DFT results

formula & space group & system & functional & remark & result & experiment \\
\hline
Sr2CoZnO2Se2 & P3m1 & -0.5% uniaxial strain along [11-20] & CHGNet 0.3.0+D3(BJ) (machine-learned potential) & not the ground state & wavenumber of the lowest-lying optical phonon at the Brillouin zone centre (negative if imaginary) 51.54 cm-1 & - \\
ZnHg3Se2Te2 & Pmm2, orthorhombic & - & Stillinger-Weber (force field) & - & bulk elastic modulus 50 GPa & - \\
gallium monoselenide (GaSe) & C2/m, monoclinic & - & r2SCAN+rVV10 & - & layer thickness d (between outermost atomic centres) 5.22 Å; stacking period per layer in the parent crystal 7.08 Å; closest atomic contact between neighboring layers 3.71 Å & - \\
C2H2AgN7O4 & P2_12_12_1, orthorhombic & - & r2SCAN+rVV10 & - & computed band-gap energy 2.90 eV & - \\
Na2Se(111) [Fm-3m] on Mg2Sn(111) [Fm-3m] & - & - & r2SCAN+rVV10 with HSE06 band edges & - & valence band step from Mg2Sn to Na2Se -2.91 eV; conduction band step from Mg2Sn to Na2Se 0.000363 eV & - \\
glassy Si74C26 (2.487 g/cm3) & - & - & r2SCAN+rVV10 & a learned potential made the glass & calculated pressure -3.7 GPa & - \\
wolframite-type nickel(II) molybdate & - & +2.4% [100] uniaxial strain & PBEsol & not the ground state & wavenumber of the lowest-lying optical phonon at the Brillouin zone centre (negative if imaginary) 111.7 cm-1 & - \\
Ga3Co & Pnma, orthorhombic & - & r2SCAN & - & ε″ (interband, 3 eV) 24; ε″ (interband, 5 eV) 12 & - \\
VYN2 & P6_3/mmc, hexagonal & - & r2SCAN & - & per-atom electron population of the occupied Y(4d) states 1.6; Y 4d-band center vs. VBM (occupied states) -4.11 eV; per-atom electron population of the occupied V(3d) states 3.4; V 3d-band center vs. VBM (occupied states) -2.68 eV; per-atom electron population of the occupied N(2p) states 4.1; N 2p-band center vs. VBM (occupied states) -4.32 eV & - \\
Ta3TiB4 & Pmm2, orthorhombic & - & HSE06 & - & computed band-gap energy 0.00 eV & - \\
Ba4Ge3S9Cl2 & P6_3, hexagonal & - & revPBE & - & atomic volume 30.9 Å3/atom & volume = 27.96 Å³/atom (293 K, diffraction) \\
CdPd2Zr & Fm-3m, cubic & - & r2SCAN & - & optical absorption per unit volume of a small spherical particle in water between 400 and 700 nm 16 μm²/μm³; optical absorption per unit volume of a small spherical particle in water between 700 and 1350 nm 11 μm²/μm³ & - \\
Sr2Sn(Se4)(OH)6·6H2O & P-1, triclinic & - & HSE06 & - & computed band-gap energy 1.47 eV & - \\
Ag3RuO4 & P4122 & - & r2SCAN & - & electron eff. mass (ab plane) 2.8 mₑ; c-axis electron effective mass 1.0 mₑ & - \\
C6H4B2O4 & Pbca & N on O's site & r2SCAN+rVV10, against HSE06's band edges & - & depth of the defect's deepest level from the nearer band edge 1.66 eV; acceptor ionization energy ΔE_A from the valence band edge 1.66 eV; classical barrier for nonradiative carrier capture 2.53 eV; acceptor-related photoluminescence band maximum ħω_max 2.51 eV & - \\
CuCaSrGeSi2 & Fmmm, orthorhombic & - & r2SCAN & - & per-atom electron population of the occupied Si(3p) states 3.5; E_F-referenced center of mass of the occupied Si 3p partial DOS -2.80 eV & - \\
GdCo2In & Pmma & - & r2SCAN & - & volume scaling exponent of the magnetic moment 0.24; bulk modulus 91.6 GPa & - \\
PuULa2N4 & P2/m, monoclinic & - & HSE06 & - & computed band-gap energy 0.00 eV & - \\
crystalline Ag3Ti deposited on a-Al2O3 & - & - & r2SCAN & a learned potential made the glass & work function Φ of the detached electrode 3.950 eV; unrelaxed work of adhesion 1.907 J/m² & - \\
melt-quenched amorphous Zr51Al28Si21 & - & - & r2SCAN & a learned potential made the glass & Kubo–Greenwood ρ_dc at 300 K 226 μΩ-cm & - \\
Mo3InN5 & P4/mmm, tetragonal & - & r2SCAN & - & ΔE_f -0.14 eV/atom & - \\
BaNi2(PO4)2 & R-3 & at 600 K & r2SCAN+U & - & 50% quantile of the κ_L-weighted phonon frequency distribution for a 100 nm grain size 93 cm-1; 90% quantile of the κ_L-weighted phonon frequency distribution for a 100 nm grain size 299 cm-1 & - \\
C14H13BClF2N3O & P-1, triclinic & - & r2SCAN+rVV10 & - & nearest-neighbour C–H distance 1.08 Å; nearest-neighbour C–N distance 1.32 Å; nearest-neighbour C–O distance 1.33 Å; minimum C–C interatomic distance 1.36 Å; nearest-neighbour B–F distance 1.38 Å; nearest-neighbour C–Cl distance 1.73 Å & - \\
CsGeSbI6 & P312, trigonal & - & MACE-MPA-0 (machine-learned potential) & - & wavenumber of the lowest-lying optical phonon at the Brillouin zone centre (negative if imaginary) 22.85 cm-1 & - \\